Laboratory data

formula	conventional cell volume (measured) [Å³]
CaFe2Ge2 (I4/mmm, Z = 2, 298 K, powder XRD)	170.8
Ti (α, P63/mmc, 2 atoms per cell)	35.33